Simulation summary

crystal	space group	system	functional	remark	result	observed
4H-SnS2	P63mc	at 6 GPa	r2SCAN+D3(BJ)	-	lowest zone-center optical phonon frequency (negative if imaginary) 47.65 cm⁻¹; average lattice thermal conductivity at 300 K 14.54 W m-1 K-1; basal-plane (⊥ c) lattice thermal conductivity at T = 300 K 18.57 W m-1 K-1; c-axis component of the lattice thermal conductivity tensor at 300 K 6.468 W m-1 K-1; isotropic average of the lattice thermal conductivity tensor at 300 K in the absence of isotopic disorder 15.19 W m-1 K-1	SnS2 (P-3m1): thermal conductivity 3.45 W/(m K) (nanostructure, 16 nm, in the basal plane, 295 K, microfabricated thermoelectric measurement platform)
Ba3Al2Te6	C2/c, #15	-	r2SCAN+rVV10	-	occupied Te 5p band center relative to the valence band maximum -1.69 eV	-
TaNb3C2N2	P-6m2, #187	neutral interstitial C (C_i), supercell size: 32 atoms	BEEF-vdW	-	average DOS within approximately ±0.4 eV of the Fermi level 0.319 states/eV per atom	-
TbEr2YN4	P2/m, #10	-	r²SCAN	4f levels left out	calculated minimum vertical gap between the valence and conduction bands 0.44 eV	-
Hf2ZrMo	P4/mmm, #123	-	r²SCAN	-	spectral width of the hyperbolic regime 0.00 eV; ⟨ε2^inter⟩ (800–2500 nm) 40	-
La2RuPN	P4/nmm, #129	-	r²SCAN	-	shear modulus G 52.1 GPa; tensile modulus 133 GPa; Poisson ratio 0.28; calculated density 7.07 g/cc; hydrostatic bulk modulus 98.0 GPa; universal elastic anisotropy (AU) 0.70	-
Mo3Cr	Immm, #71	+2% biaxial strain parallel to (001), zero out-of-plane strain	PBEsol	-	average DOS within approximately ±0.2 eV of the Fermi level 0.715 states/eV per atom; ⟨vF⟩ 5.729 10⁵ m/s; elastic strain energy 21.42 meV per atom; mean biaxial stress (tension positive) 11.31 GPa	-
Er5Sb3	P63/mcm	121Sb Mössbauer spectrum	r2SCAN+rVV10	-	Sb IS vs. InSb 1.75 mm/s; Mössbauer quadrupole coupling of antimony -2.86 mm/s; EFG Vzz (Sb) 6.52 ×10²¹ V/m²; Sb quadrupolar asymmetry parameter ηQ 0.17	-
Zr4PdGa	P4/mcc, #124	-	r²SCAN	-	EFG Vzz (Zr) 5.44 ×10²¹ V/m²; Zr quadrupolar asymmetry parameter ηQ 0.62; magnitude of the Zr quadrupole coupling constant 23.2 MHz; maximum zirconium nuclear quadrupole resonance (NQR) frequency 6.52 MHz; EFG Vzz (Pd) -5.76 ×10²¹ V/m²; Pd quadrupolar asymmetry parameter ηQ 0.00	-
Ga2Al2P3As	Cmm2, #35	neutral antisite Al on the As sublattice (Al_As), supercell size: 32 atoms	HSE06	-	calculated occupied-unoccupied gap 0.159 eV; net magnetic moment of the simulation cell (spin only) 2 μB; highest spin magnetic moment among all atomic sites 0.297 μB	-
Pd(111) on Zr-ended SrZrO3(101) (orthorhombic perovskite structure)	-	-	r2SCAN+rVV10	-	separation between the metal and substrate slabs 2.14 Å	-
MgZn4InAlO8	P21/c, #14	-	r²SCAN	-	shear modulus G 56 GPa; tensile modulus 149 GPa	-